DFT results

[r2SCAN meta-GGA] Ni5ZnGa2 [Pmm2]: net magnetic moment μ = 0.0 μ_B/atom
[optB88-vdW] PtSSe [P21/m], 2D slab, 2L: cleavage energy = 0.4 J m⁻²
[DD-r2SCANH with spin-orbit coupling] TlThF5 [P-1]: computed energy gap = 7.2 eV
[revPBE] WC-type MoP: density of electronic states g(E) within roughly 0.2 eV on either side of the Fermi level = 0.383 states/eV per atom, avg. Fermi velocity v_F = 6.285 10⁵ m/s
[r2SCAN+rVV10] ZrAlSb [P4/nmm]: net magnetic moment μ = 0.0 μ_B/atom
[DFT-LDA] La2RuCoO6 [Fm-3m]: formation energy from the elements = -2.4 eV per atom
[DFT (PBEsol)] SrCdS2O8 [Amm2], in the unit cell of CaCdS2O8: mean nearest-neighbour distance = 1.618 Å, average of the 8 shortest interatomic distances from the Sr site = 2.452 Å
[DFT (PBEsol)] wurtzite ZnO, +2.25% (0001) biaxial strain: hole eff. mass (directional harmonic avg.) = 0.398 mₑ, strain energy E_s = 6.778 meV per atom, average of the two in-plane principal stresses (tension taken as positive) = 4.608 GPa; vs experiment: unstrained ZnO (wurtzite, P63mc): hole mass = 0.59 m_e
[r2SCAN meta-GGA] Tl3VO4 [Imm2]: theoretical density = 7.68 g/cm³, atomisation energy per atom = 4.46 eV per atom
[DFT (PBE)] rock-salt HfN, -1.2% (110) biaxial strain: computed energy gap = 0.0 eV; vs experiment: unstrained HfN (Fm-3m): band gap = 0 eV (a metal, no gap)
[HSE06 hybrid DFT] Li2YSbS4 [C2]: formation energy from the elements = -1.4 eV per atom
[BEEF-vdW against the same mixture] ThAsPo2 [Cmcm], compare: mixture: reaction energy for formation from competing phases with the BEEF-vdW functional = 78 meV per atom
[PBEsol with the coupling to phonons] LiMg2Zr [P4/mmm]: Sommerfeld coefficient = 12.82 mJ/(mol K²)
[r2SCAN meta-GGA] KNaTa2O6 [R3m]: theoretical density = 6.90 g/cm³, energy above the lowest-energy combination of other phases = 14 meV per atom, atomisation energy per atom = 6.39 eV per atom
[time-dependent LDA] PbCl2-type ThS2 [Pnma]: energy of the dominant peak in the electron energy-loss spectrum from time-dependent DFT = 26.5 eV
[DFT (PBEsol)] RbYS2 [R-3m], -3% biaxial strain in the (0001) plane: bulk modulus K = 54 GPa
[DFT (PBE)] CsAg3Se2 [P-3m1]: net magnetic moment μ = 0.0 μ_B/atom
[Boltzmann equation in r2SCAN+rVV10, with Ga's mass set to 45.6] GaZrS3 [P3m1], temperature: 300, mass of: Ga, mass: 45.6: κ_l,avg (300 K, BTE, r2SCAN, mass of one element modified) = 14.89 W/mK, maximum directional κ_L at 300 K from the r2SCAN phonon Boltzmann transport equation with one element's mass modified = 21.90 W/mK, lowest directional κ_L at 300 K (r2SCAN, phonon BTE, mass of one element altered) = 0.86 W/mK, lattice thermal conductivity anisotropy κ_max/κ_min at 300 K with one element's mass changed (BTE, r2SCAN) = 25.35, mean phonon thermal conductivity of the isotopically pure crystal at 300 K from the Boltzmann transport equation in r2SCAN, with the mass of one element altered = 15.44 W/mK, mean relative phonon linewidth at 300 K (BTE, r2SCAN, one element's mass changed) = 2.4 %
[r2SCAN meta-GGA] Li3MgPt2Ge2 [R3m]: formation energy from the elements = -0.7 eV per atom
[a learned potential, which relaxed it where DFT didn't] Sr2Pt3Ge [P63/mmc]: MLIP equilibrium volume V_0 = 19.53 Å3/atom, formation energy of the structure optimised solely with a machine-learnt potential = -0.756 eV per atom, distance to the convex hull for the structure optimised solely with a machine-learnt potential = 91 meV per atom
[r2SCAN+U] Mn2Nb2O9 [P1]: computed direct band gap = 2.48 eV
[DFT (PBEsol)] Hg2GeSe [P-3m1]: computed energy gap = 0.0 eV
[HSEsol] BiSbSe2Te, sheet, two layers, parallel, Se over Se (remark: doubtful): ionization potential (IP) = 5.8 eV
[DFT (PBEsol)] TlYSe2 [I4/mcm] (remark: doubtful): mean electronic dielectric constant ε_∞ = 11.07, directionally averaged long-wavelength refractive index = 3.327